DFT results

Calculations on Ca2MgNBi [P4/mmm] with DFT-PBEsol yield a Debye temperature (elastic) of 378.4 K.
With DFT (r2SCAN), we obtain for C1 Co1 Sc1 [C2/m] a reflectivity for light of wavelength 450 nm of 49 %, a reflectivity for light of wavelength 550 nm of 50 %, a reflectivity for light of wavelength 633 nm of 53 % and a reflectivity for light of wavelength 650 nm of 54 %.
Calculations on holes in Al1 B2 O6 Sc1 [R-3] with HSE06 + spin-orbit coupling yield a Seebeck coefficient α for a doping density of 1e+18/cm³ at 300 K of 661 uV/K, a Seebeck coefficient α for a doping density of 1e+19/cm³ at 300 K of 463 uV/K, a Seebeck coefficient α for a doping density of 1e+20/cm³ at 300 K of 271 uV/K and a Seebeck coefficient α for a doping density of 1e+21/cm³ at 300 K of 120 uV/K.
Calculations on CaNb2O6 [Pbcn] with vdW-DF-cx yield a volume per atom of 12.4 Å³ per atom. Experimentally, it has a volume of 12.41 Å³/atom (diffraction).
With DFT (r2SCAN), we obtain for Au2 Ba2 Ga1 [C2/m] an average Bader volume of Ba of 29.6 Å3, an average Bader volume of Au of 35.5 Å3 and an average Bader volume of Ga of 24.8 Å3.
With HSE06 + spin-orbit coupling, we obtain for electrons as charge carriers in alpha-lithium aluminium oxide [R-3m] a Seebeck coefficient α for a doping density of 1e+18/cm³ at 900 K of -554 uV/K, a Seebeck coefficient α for a doping density of 1e+19/cm³ at 900 K of -357 uV/K and a Seebeck coefficient α for a doping density of 1e+20/cm³ at 900 K of -172 uV/K.
With r²SCAN+rVV10, we obtain for Br6 Cu1 I2 Na1 [P-1] a Cu 3d orbital occupancy per atom of 9.4, a VBM-referenced center of mass of the occupied Cu 3d partial DOS of -2.88 eV, an I 5p orbital occupancy per atom of 4.8, a VBM-referenced center of mass of the occupied I 5p partial DOS of -1.97 eV, a Br 4p orbital occupancy per atom of 5.3 and a VBM-referenced center of mass of the occupied Br 4p partial DOS of -2.16 eV.
Calculations on Ca4 Cd1 Pt4 Zn1 [Pmmn] (2 + 2 superlattice) with DFT (r2SCAN) yield a calculated density of 8.611 g/cm3, a nearest-neighbor distance averaged over all atoms of 2.766 Å, an a-axis lattice constant of 5.762 Å, a lattice parameter b of 8.630 Å, a unit cell dimension c of 8.676 Å and an average distance from Zn to its 4 nearest neighbors of 2.579 Å.
With DFT (r2SCAN), we obtain for a (010)-oriented surface of Ag1 Au4 Pt1 [Cmc21] (14.8 Å film) (remark: doubtful: the cells may differ in a second way, such as a distortion that only some of them made, so their differences needn't come from the stated change) a WF of 5.04 eV.
Calculations on amorphous Al–Hf–Si–Sc–O (11.5 at.% Al, 11.1 at.% Hf, 9.3 at.% Si, 3.9 at.% Sc and 64.1 at.% O) with r²SCAN+rVV10 (remark: a learned potential made the glass) yield a constant-volume specific heat (harmonic approximation, 500 K) of 0.560 J/g·K and a constant-volume specific heat (harmonic approximation, 600 K) of 0.587 J/g·K.
With vdW-DF, we obtain for substitutional platinum on the iridium site in Ir2 Mg1 Mo1 [P4/mmm] (1 in 16) a density of states N(E) averaged over approximately EF ± 0.4 eV of 0.561 states/eV per atom.
With DFT (r2SCAN), we obtain for substitutional carbon on the nitrogen site in beta-trisilicon tetranitride [P63/m] a (0/1+) CTL above the VBM of 0.30 eV and a (1-/0) CTL above the VBM of 1.51 eV.
Calculations on a random alloy of La0.375Bi0.625VO4 [I41/amd] with hybrid DFT (HSE06) yield a calculated band gap including spin-orbit coupling of 4.05 eV, a calculated bandgap bowing coefficient b of 0.76 eV and a band gap bowing with SOC of 1.09 eV.
Calculations on As3 Se1 Sn4 [Cmmm] with r²SCAN+rVV10 yield an ωp of 6.65 eV, a Fermi velocity vF (rms) of 10.9 ×10⁵ m/s, an interconnect figure of merit ρλ of 12.5 ×10⁻¹⁶ Ω m², a lowest free-carrier plasma energy of 6.57 eV, an ωp,max of 6.80 eV and a product of resistivity and electron mean free path along the most favourable axis of 12.5 ×10⁻¹⁶ Ω m².
Calculations on ordered Cd0.5Zn0.5O [P-4m2] (on the lattice of MgZnO2) with DFT-PBEsol yield a C11 of 244.2 GPa, a C12 of 247.1 GPa, a C13 of 247.8 GPa and a C33 of 213.9 GPa.
Calculations on electrons as charge carriers in Nb1 Pt2 Sn2 Y1 [Pmn21] with r²SCAN + spin-orbit coupling (remark: The undoped crystal's own electrons and holes change the coefficient by 10 μV/K or more up to 10¹⁸ per cm³ at 600 K and up to 10¹⁹ at 900 K, and the second set's often at heavier doping and lower temperature too. Those values hang on the gap, and on giving electrons and holes the same relaxation time. HSE06 gives these bands a gap of 0.93 eV) yield a Seebeck coefficient α for a doping density of 1e+18/cm³ at 900 K of -118 uV/K, a Seebeck coefficient α for a doping density of 1e+19/cm³ at 900 K of -351 uV/K, a Seebeck coefficient α for a doping density of 1e+20/cm³ at 900 K of -303 uV/K and a Seebeck coefficient α for a doping density of 1e+21/cm³ at 900 K of -134 uV/K.
With hybrid DFT (HSE06), we obtain for Na4 Ni1 O4 Pt1 [Pmmm] (temperature: 300) a lattice part of the thermal conductivity parallel to c at 300 K (Boltzmann transport theory, HSE06 hybrid DFT) of 3.93 W/(m·K).
With DFT (r2SCAN), we obtain for Y2CTe [P63/mmc] a shear modulus μ of 61.3 GPa, a modulus of elasticity in tension of 150 GPa, a transverse contraction ratio of 0.23, a calculated density of 5.87 g/cm3, a K of 91.6 GPa and a universal anisotropy of 0.05.
With the RPA on formation and cohesion (on r²SCAN's orbitals), we obtain for Mn4 N3 [I4/mmm] a RPA cohesive energy of 3.83 eV/atom.
Calculations on Se1 Ti1 Zr1 [P4/nmm] with DFT (r2SCAN) yield a perceptual lightness L* of 75, an a* value of -2, a CIELAB b* (+ yellow, − blue) of 5 and a chroma in the CIE L*a*b* colour space of 5.
Calculations on crystalline Ru3Mo in contact with a-Al2O3, with 2 interfacial O atoms per nm² with DFT (r2SCAN) (remark: a learned potential made the glass) yield a vacuum work function of the separated metal slab of 5.129 eV and a work per unit area to separate the interface without relaxation of 1.598 J/m².
Calculations on lithium hexafluorostannate [R3] (on the lattice of Li2PbF6) with DFT (r2SCAN) yield an average electron effective mass of 0.86 m_e.
Calculations on Ce3PdPt2Sn3 [P-62m] with DFT (r2SCAN) yield a μ0M of 0.18 T and a spin polarization ratio at the Fermi level of 41 %.
Calculations on Ag3 Cu1 Zn12 [P4/mmm] with DFT (r2SCAN) yield an energy width ΔE of the hyperbolic window of 0.00 eV and a ⟨ε2^inter⟩ (800–2500 nm) of 26.